Within r²SCAN, Ti2Au3Zn3 (R3m) is found to have an interband ε2 (0.5 eV) of 58, an interband ε2 (0.75 eV) of 40, an interband ε2 (1 eV) of 43, an interband ε2 (1.25 eV) of 30, an interband ε2 (1.5 eV) of 20 and an interband ε2 (2 eV) of 11. Within r²SCAN, La$_3$YV$_4$O$_{16}$ (No. 21) is found to have an electron density of states mass of 1.3 m_e, an effective density of conduction states at 300 K of 3.6e+19 per cm³, a distance to the next conduction band of 0.29 eV, a hole mass of 3.4 m_e, a hole density of states mass of 9.5 m_e and an effective density of valence states at 300 K of 7.4e+20 per cm³. MnRh$_3$In$_2$ (No. 164) was studied in r²SCAN with spin–orbit coupling, where its spin magnetisation equals 0.58 T. Within r²SCAN+rVV10, ordered Hf$_{0.5}$Ti$_{0.5}$Ga (No. 123) is found to have a density of states within about 0.2 eV of the Fermi level of 0.573 states/eV per atom and a mean Fermi velocity of 5.480 10⁵ m/s. Within r²SCAN50, TiPt2S2Se4 (Cm) is found to have a calculated smallest direct gap of 3.258 eV. Within r²SCAN, WCr$_4$Al (No. 216) is found to have a calculated band gap of 0.00 eV. Within r²SCAN+rVV10, TaSn$_2$S$_2$Se$_4$ (No. 12) (+2.25% [010]/[100] shear strain) is found to have a density of states within about 0.2 eV of the Fermi level of 0.184 states/eV per atom. Ba$_8$Sb$_5$Cl (No. 82) was studied in r²SCAN+rVV10, where its field gradient Vzz (Cl) equals 0.117 ×10²¹ V/m², its field gradient's asymmetry (Cl) equals 0.00, its quadrupole coupling size (Cl) equals 0.231 MHz and its highest NQR line (Cl) equals 0.116 MHz. Within r²SCAN with HSE06 band edges, a La monovacancy in orthorhombic lanthanum rhodate (growth conditions giving the lowest defect formation energy) is found to have a formation energy with Fermi level in mid gap of 2.26 eV. L10 iron palladium (++− spin pattern) was studied in PBEsol+SOC, where its magnetic moment equals 0.53 μB per atom. In the lab, FePd (alloy, Fm-3m) shows a saturation moment per atom of 1.685 μB (magnetic induction). CoPtPd$_2$Si$_5$ (No. 156) was studied in GGA-PBEsol, where its calculated band gap equals 0.00 eV. RbLiTiTe$_3$ (No. 11) was studied in r²SCAN+rVV10, where its energy above hull equals 41 meV/atom, its cohesive energy equals 3.51 eV/atom, its density equals 4.77 g/cm³ and its formation energy with spin-orbit coupling equals -1.021 eV/atom. Er(SO4)(OH) (P21/c) was studied in r²SCAN, where its elastic constant (C11) equals 166 GPa, its elastic constant (C12) equals 60.1 GPa, its elastic constant (C13) equals 59.0 GPa, its elastic constant (C22) equals 109 GPa, its elastic constant (C23) equals 22.8 GPa and its elastic constant (C33) equals 152 GPa. MnHfSb$_2$O$_8$ (No. 65) (temperature: 600 K) was studied in r²SCAN+U, where its lattice thermal conductivity within one 100 nm grain (a) equals 7.1 W/(m K), its lattice thermal conductivity within one 100 nm grain (b) equals 4.8 W/(m K) and its lattice thermal conductivity within one 100 nm grain (c) equals 7.2 W/(m K). Y8SiSe4S3 (R-3m) was studied in r²SCAN, where its states at the Fermi level equals 0.39 per eV per atom. Ni$_2$AuSn$_4$ (No. 166) was studied in r²SCAN, where its highest phonon energy equals 26 meV. A (0001) slab of four-layer hexagonal barium ruthenate (top layer Ru, then BaO$_3$ and, on the other side, top layer BaO$_3$, then Ru) was studied in r²SCAN, where its mean surface energy equals 1.23 J/m² and its mean tensile surface stress averaged over directions equals -1.2 N/m. Within HSE06+D3, orthorhombic silicon disulfide (No. 72) is found to have an onset of strong absorption (10 per μm) of 5.295 eV, a reflectance at 589 nm of 11.52 %, a refractive index at 589 nm of 2.028, an extinction coefficient at 589 nm of 0.000, a refractive index at 193 nm of 2.967 and an extinction coefficient at 193 nm of 0.425. Hf on the Ba site in Ba$_3$Hf$_2$O$_7$ (No. 139) (crystallographic site 4e at (0, 0, 0.19), synthesis conditions most favoring the defect) was studied in r²SCAN with HSE06 band edges (remark: further charges may be stable), where its formation energy with Fermi level at valence band top (charge +2) equals -4.44 eV and its formation energy with Fermi level at valence band top (charge 0) equals 4.39 eV. AgZn$_2$Al$_2$ (No. 166) was studied in r²SCAN, where its elastic constant (C11) equals 142 GPa, its elastic constant (C12) equals 63.1 GPa, its elastic constant (C13) equals 81.6 GPa, its elastic constant (C33) equals 139 GPa, its elastic constant (C44) equals 50.7 GPa and its elastic constant (C14) equals -9.9 GPa. Within r²SCAN, Fe$_4$Al$_3$Ge (No. 139) is found to have a density of 6.21 g/cm³, an energy above competing phases of 97 meV/atom, a cohesive energy of 4.27 eV/atom and a states at Fermi level of 0.51 per eV per atom. Rb3NpSe4 (P2/c) was studied in r²SCAN+rVV10, where its calculated band gap equals 0.69 eV. Within r²SCAN, HfTa$_2$Ga$_4$ (No. 139) is found to have a nearest neighbours (Ga–Ga) of 2.56 Å, a nearest neighbours (Ta–Ga) of 2.73 Å and a nearest neighbours (Hf–Ga) of 2.81 Å. Within r²SCAN with spin–orbit coupling, electrons in Sr2Ta2O7 (Cmcm) is found to have a Seebeck coefficient at 600 K (doping 1e+18 per cm³) of -590 μV/K, a Seebeck coefficient at 600 K (doping 1e+19 per cm³) of -392 μV/K, a Seebeck coefficient at 600 K (doping 1e+20 per cm³) of -202 μV/K and a Seebeck coefficient at 600 K (doping 1e+21 per cm³) of -79 μV/K.